Simulation summary

| Formula | Symmetry | Case | Functional | Computed bandgap energy [eV] | observed |
|---|---|---|---|---|---|
| CrRu2ZnGa | P4/mmm | 1 + 1 superlattice | mBEEF | 0.00 | - |
| orthorhombic Li2CuTaS4 | No. 31 | - | r2SCAN | 1.91 | - |
| tetragonal NaZn2GaTe4 | No. 121 | - | HSE06 | 1.98 | - |
| orthorhombic CaV4O10 | No. 25 | - | r2SCAN+U | 0.32 | - |
| KTlO | C2/m | - | HSE06 | 1.85 | - |
| triclinic Ga4Al2PSb2As3 | No. 1 | - | r2SCAN | 0.91 | - |
| monoclinic W2SnSe3S2Te | No. 8 | - | r2SCAN+rVV10 | 0.30 | - |
| CoFe2Se4 | Cm | - | r2SCAN | 0.00 | - |
| orthorhombic KBi3O4I2 | No. 38 | - | HSE06 | 2.66 | - |
| tetragonal Fe2AlSi | No. 123 | - | r2SCAN | 0.00 | - |
| orthorhombic AgBiSBr2 | No. 63 | - | HSE06 | 1.35 | - |
| monoclinic Hf3Mo4N7 | No. 12 | on the lattice of Hf3V4N7 | HSE06 | 0.00 | - |
| rhombohedral TiTe2 | No. 166 | - | HSE06 | 0.00 | TiTe2 (P-3m1): band gap 0 eV (metallic, no gap) |
| tetragonal BaMg2LaFe | No. 123 | -1% biaxial strain in the (001) plane | HSE06 | 0.00 | - |
| monoclinic Tl2Bi2US6 | No. 12 | - | HSE06 | 2.15 | - |
| Mg2Cd3ZnS6 | P2/m | - | HSE06@PBE | 1.14 | - |
| orthorhombic Pb2OBrF | No. 67 | - | HSE06 | 3.21 | - |
| rhombohedral ZrV2C2 | No. 166 | - | r2SCAN+rVV10+SOC | 0.00 | - |
| monoclinic Rb4Pb9 | No. 11 | - | r2SCAN | 0.56 | - |
| anticotunnite Na2S | - | - | r2SCAN | 2.90 | - |
| tetragonal Al8NP7 | No. 115 | at 3 GPa | TPSSh | 1.45 | - |
| C10H8N2 | P21/c | at 1.5 GPa | HSE06+D3 | 4.04 | - |
| tetragonal Mo5Ir4Ni | No. 123 | - | HISS | 0.00 | - |
| monoclinic BaTi3(BO3)4 | No. 5 | - | HSE06 | 1.54 | - |
| orthorhombic URuB4 | No. 65 | +3% uniaxial strain along [001], other dimensions held | r2SCAN+rVV10 | 0.00 | - |
| monoclinic Ca2Rh2SiGeN2 | No. 11 | 2 + 2 superlattice | HISS | 0.00 | - |
| monoclinic C3H9ClSi | No. 11 | - | HSE06+D3 | 7.24 | - |
| AgCuPuS3 | P-1 | - | HSE06 | 0.00 | - |
| tetragonal BaAlGa2Si | No. 107 | - | PBEsol | 0.00 | - |
| hexagonal ZrTiSi | No. 189 | - | LDA | 0.00 | - |
| orthorhombic BaCaAuN | No. 63 | - | r2SCAN | 0.12 | - |
| cubic TiMnRhIr | No. 216 | - | r2SCAN | 0.00 | - |